DFT results

Formula & Space group & Case & Theory & Remark & Result & experiment \\
\hline
MgHgSiGeAs4 & I-4 & - & HSE06 & - & cell volume per atom 24 Å³/atom & - \\
Ti5Fe7O18 & P1 & - & r²SCAN+U+rVV10 & - & G-modulus 63 GPa; Young's modulus 171 GPa & - \\
matlockite-type neodymium oxychloride & - & Mg-for-Nd substitution, Δμ at the growth limit of lowest defect ΔHf & r²SCAN with HSE06 band edges & further charges may be stable & ΔEf(q = +1) with the Fermi energy at the VBM 1.80 eV; ΔEf(q = 0) with the Fermi energy at the VBM 2.52 eV; ΔEf(q = -1) with the Fermi energy at the VBM 3.54 eV & - \\
Bi2Pd3 & Ibam & - & r2SCAN & - & bismuth electric field gradient (Vzz) 21.8 ×10²¹ V/m²; EFG asymmetry (Bi) 0.36; Bi NQCC (absolute value) 223 MHz; highest-frequency Bi NQR line 36.7 MHz & - \\
Sc5SbSe4 & Immm & - & r²SCAN+rVV10 & - & B0 86 GPa & - \\
Ba2BN2F & Pnma & - & r2SCAN & - & boron electric field gradient (Vzz) -3.41 ×10²¹ V/m²; EFG asymmetry (B) 0.01; B NQCC (absolute value) 3.34 MHz; highest-frequency B NQR line 1.67 MHz; fluorine electric field gradient (Vzz) 0.41 ×10²¹ V/m²; EFG asymmetry (F) 0.43 & - \\
layered monoclinic germanium disulfide & - & Al-for-Ge substitution, Wyckoff position 4e at (0.17, 0.69, 0.78) & r²SCAN+rVV10 with HSE06 band edges & - & emission linewidth at room temperature for electron capture by the 0 charge state 0.36 eV & - \\
Zn3CdSe2Te2 & Pm & - & PET-MAD-S 1.6 (machine-learned potential) & - & B0 49 GPa & - \\
Li4DyEr3S8 & R-3m & - & r2SCAN & - & conduction-band density-of-states effective mass 1.1 m_0; Nc at room temperature 2.8e+19 cm⁻³; energy difference between the first and second conduction bands 0.00 eV; hole eff. mass 0.96 m_0; mdh* 2.8 m_0; NV (300 K) 1.2e+20 cm⁻³ & - \\
AlZnBTe4 & I-4 & - & r2SCAN & doubtful & hole effective mass (harmonic mean over directions) 0.539 m_0 & - \\
Al4AuPtSr2 & Amm2 & - & r2SCAN & - & electronic density of states N(EF) with SO coupling 0.42 per eV per atom & - \\
CdIn2S4 & Fd-3m & - & PBE0 & - & cell volume per atom 23 Å³/atom & volume = 22.48 Å³/atom (diffraction) \\
UTe4Br5 & P-1 & - & r²SCAN+rVV10 & - & conduction-band density-of-states effective mass 7.8 m_0; Nc at room temperature 5.5e+20 cm⁻³; energy offset of the next same-spin conduction band 0.02 eV; hole eff. mass 7.8 m_0; mdh* 4.9 m_0; NV (300 K) 2.7e+20 cm⁻³ & - \\
Nb4LaO6 & P4/mmm & - & r2SCAN & - & imaginary part of the dielectric constant due to interband transitions at 3 eV 7.1; imaginary part of the dielectric constant due to interband transitions at 5 eV 5.8 & - \\
WPm6O12 & R-3 & - & HSE06 & 4f levels left out & calculated minimum vertical gap between the valence and conduction bands 4.46 eV; calculated energy gap including spin-orbit interaction 4.28 eV; calculated min. direct gap (incl. SOC) 4.33 eV & - \\
Sb2SeS2 & C2/m & - & r²SCAN+rVV10 & - & K/μ 1.91; longitudinal wave velocity 2.69 km s⁻¹; shear wave velocity 1.49 km s⁻¹; average sound velocity 1.66 km s⁻¹; Debye characteristic temperature 166 K; minimal lattice thermal conductivity (k_min) 0.35 W/(m·K) & - \\
Ga12NiPr2 & P4/nbm & - & r2SCAN & - & cell volume per atom 19 Å³/atom & - \\
Mo4GdNa5O16 & I41/a & 300 K & r2SCAN & - & Λ_median of heat-carrying phonons 18 nm; v_median of heat-carrying phonons 2.2 km s⁻¹; τ_median of heat-conducting phonons 7.3 ps & - \\
ZnRhGd & Pnma & - & r2SCAN & - & elastic stiffness C11 149 GPa; elastic stiffness C12 87.9 GPa; elastic stiffness C13 70.7 GPa; elastic stiffness C22 129 GPa; elastic stiffness C23 101 GPa; elastic stiffness C33 157 GPa & - \\
lithium tetrachloroaluminate (LiAlCl4) & P21/c & - & r2SCAN & - & energy above hull (E_hull) 0.0 meV atom⁻¹; atomization energy per atom 3.63 eV per atom; calculated density 1.97 g cm⁻³ & - \\
Ga2BiS4 & P4/nnc & 300 K & r2SCAN & - & Λ_median of heat-carrying phonons 59 nm; v_median of heat-carrying phonons 2.0 km s⁻¹; τ_median of heat-conducting phonons 30 ps & - \\
C10H8AgClN2 & C2/c & - & r²SCAN+rVV10 & - & hole effective mass along the c axis 0.78 m_0; hole effective mass along a* 19 m_0 & - \\
RbNa2In3I6 & C2/m & - & r²SCAN+rVV10 & - & calculated E_gap 2.5 eV & - \\
Ru2ScGe2 & I4/mmm & - & r2SCAN & - & DOS within ~0.4 eV of EF 0.515 states/eV per atom & - \\
GaY6As2Se3 & C2/m & - & r2SCAN & - & G-modulus 48.2 GPa; Young's modulus 119 GPa; Poisson ratio 0.24; calculated density 5.55 g cm⁻³; K 75.4 GPa; universal anisotropy index (5G_V/GR + KV/KR − 6) 0.75 & - \\
titanium nitride bromide (TiNBr) & R-3m & - & rVV10 & - & wavenumber of the lowest-lying optical phonon at the Brillouin zone centre (negative if imaginary) 77.93 cm⁻¹ & - \\
AlGa2Au4Sr & R-3m & - & r2SCAN & elastically unstable & elastic stiffness C11 128 GPa; elastic stiffness C12 76.9 GPa; elastic stiffness C13 52.1 GPa; elastic stiffness C33 89.3 GPa; elastic stiffness C44 -1.0 GPa; elastic stiffness C14 -0.9 GPa & - \\
AuCuSr2 & P21/m & - & r2SCAN & - & elastic stiffness C46 -1.3 GPa & - \\
NbZrSb & I4/mmm & - & r2SCAN & - & B0 133 GPa & - \\
InYLa2O6 & P21/c & CB electrons & HSE06 with spin–orbit coupling & - & maximum power factor divided by relaxation time at 600 K 7.8 ×10¹⁰ W/(m K² s); maximum power factor divided by relaxation time at 900 K 14 ×10¹⁰ W/(m K² s) & - \\
LaAuSe2 & C2/m & - & SevenNet-0 (machine-learned potential) & - & cell volume per atom 31 Å³/atom & - \\
Ru3La2Si5 & Ibam & - & r2SCAN & - & real relative permittivity (n² − k²) at 633 nm 6.6; imaginary permittivity ε″ at 633 nm 17 & - \\